We ran HSE06 on Ga2BeO4 (I-42d, No. 122) and found that its calculated minimum vertical gap between the valence and conduction bands is 4.76 eV.
When Cu3Pr3Sb4 (I-43d, No. 220) is calculated with HSE06 (remark: 4f levels left out), the calculated minimum vertical gap between the valence and conduction bands is 0.53 eV.
We ran HSE06 on C7H5CuN5O3 (P-1, No. 2) and found that its calculated minimum vertical gap between the valence and conduction bands is 4.02 eV.
We ran HSE06 on SmNdNa2S4 (P2/m, No. 10) (remark: 4f levels left out) and found that its calculated minimum vertical gap between the valence and conduction bands is 3.09 eV.
We ran r2SCAN on ZnNaHP2O7 (P-1, No. 2) and found that its calculated minimum vertical gap between the valence and conduction bands is 5.65 eV.
When TiPoO4 (Cc, No. 9) is calculated with r²SCANh, the calculated minimum vertical gap between the valence and conduction bands is 3.57 eV, the calculated SOC-corrected band gap is 2.83 eV, the volumetric mass density is 7.43 g/cc and the formation energy with respect to competing phases is 89 meV per atom.
We ran HSE06 on FeH2Br5 (P2_1/m, No. 11) and found that its calculated minimum vertical gap between the valence and conduction bands is 2.56 eV.
We ran r²SCAN+U on tristrontium tungstate (C2/c, No. 15) and found that its calculated minimum vertical gap between the valence and conduction bands is 3.67 eV.
When C13H11ClN2OPt (P-1, No. 2) is calculated with r²SCAN+rVV10, the calculated minimum vertical gap between the valence and conduction bands is 1.06 eV and the calculated SOC-corrected band gap is 1.05 eV.
We ran HSE06 on OsNa2Rb2O6 (C2/m, No. 12) and found that its calculated minimum vertical gap between the valence and conduction bands is 2.53 eV, its calculated SOC-corrected band gap is 2.47 eV and its calculated direct band gap with SOC is 2.47 eV.
We ran HSE06 on AlMnTeO6 (C2/c, No. 15) and found that its calculated minimum vertical gap between the valence and conduction bands is 2.41 eV and its calculated SOC-corrected band gap is 2.33 eV.
We ran HSE06 on ZrTiO4 (P2/c) and found that its calculated minimum vertical gap between the valence and conduction bands is 5.09 eV and its calculated SOC-corrected band gap is 4.74 eV. In experiments on ZrTiO4 (alloy, Pbcn), the band gap is 3.65 eV (diffuse reflectance at room temperature).
We ran HSE06 on Hg3MgSe4 (P-43m, No. 215) and found that its calculated minimum vertical gap between the valence and conduction bands is 0.76 eV and its calculated SOC-corrected band gap is 0.64 eV.
When C20H14O2S2 (C2/c, No. 15) is calculated with r²SCAN+rVV10, the calculated minimum vertical gap between the valence and conduction bands is 2.39 eV.
We ran HSE06 on SrPb2O2Se (P21/m) and found that its calculated minimum vertical gap between the valence and conduction bands is 2.78 eV, its calculated SOC-corrected band gap is 2.41 eV and its calculated direct band gap with SOC is 2.51 eV.
When In3ErTb2Te6 (C2/m, No. 12) is calculated with HSE06 (remark: 4f levels left out), the calculated minimum vertical gap between the valence and conduction bands is 0.90 eV.